DFT results

crystal & space group & case & method & remark & result & experiment \\
\hline
TiTa$_{2}$Nb$_{2}$Ru$_{5}$ & P4/mmm & - & DFT (LDA) & doubtful: it includes the strain energy of another functional's geometry & ΔH$_{f}$ -0.34 eV atom⁻¹ & - \\
Cs4PtAu3 & P-3m1 & - & r2SCAN+rVV10, for the best-conducting or the mean polarisation & - & lowest plasmon energy for the electric field along the most conductive direction or averaged over directions 4.48 eV & - \\
CdI2-type VCl$_{2}$ & P$\bar{3}$m1 & - & DFT (PBE) & - & ΔH$_{f}$ -1.23 eV atom⁻¹ & formation enthalpy -452 kJ/mol (298 K) \\
Hf4ZrS3 & P-6m2 & - & DFT (r2SCAN) & - & net spin moment 0.00 μB per atom & - \\
K$_{2}$Se$_{3}$ & Immm & - & r2SCAN+rVV10 & - & atomic volume 28.1 A^3/atom & K2Se3 (Cmc21): volume 30.89 Å³/atom (diffraction) \\
CaPb$_{2}$TeO$_{6}$ & P2$_{1}$/c & - & DFT (r2SCAN) & - & atomic volume 14.2 A^3/atom & - \\
YMnSi & I4/mmm & - & DFT (r2SCAN) & - & highest magnetic moment on any atom 3.65 μB; J$_{s}$ 0.00 T; absolute value of the spin polarization at E$_{F}$ 0.0 %; energy by which FM order is favored over the best competing order -85.1 meV per magnetic atom & - \\
Ba$_{2}$CaMoO$_{6}$ & I4/m & - & DFT (PBEsol) & - & static dielectric constant 30.6 & - \\
Co$_{2}$B & P6$_{2}$22 & - & DFT (r2SCAN) & - & modulus of rigidity 101.7 GPa; elastic modulus 273 GPa & - \\
CdIn$_{2}$Se$_{4}$ & I$\bar{4}$2m & - & r2SCAN+rVV10 & - & volumetric mass density 5.48 g/cc; signed distance to the hull of all other phases (positive above) -22 meV atom⁻¹; cohesive energy of the solid 3.20 eV atom⁻¹ & CdIn2Se4 (P-42m): density 5.54 g/cm³ (direct experimental density, not x-ray) \\
MgHgS2 & P-4m2 & - & hybrid DFT (HSE06) & - & computed VBM–CBM gap 2.10 eV & - \\
LiMgCu$_{2}$P$_{2}$ & P$\bar{3}$m1 & - & DFT (PBE) & - & ΔH$_{f}$ -0.38 eV atom⁻¹ & - \\
CuZn & Cmmm & - & DFT (r2SCAN) & - & ΔH$_{f}$ -0.10 eV atom⁻¹ & CuZn (Pm-3m): formation enthalpy -23.9 kJ/mol \\
ferroelectric LiNbO$_{3}$ & R3c & - & r2SCAN+rVV10 & - & volumetric mass density 4.70 g/cc; signed distance to the hull of all other phases (positive above) -26 meV atom⁻¹; cohesive energy of the solid 6.22 eV atom⁻¹ & density 4.7 g/cm³ (point group 3m, single crystal) \\
Li2SiN2 & I4/mmm & on the lattice of Li2CN2 & hybrid DFT (HSE06) & - & computed E$_{g}$^dir 2.739 eV & - \\
Ge$_{2}$SiC & P$\bar{4}$m2 & - & DFT (PBEsol) & - & K$_{0}$ 111 GPa & - \\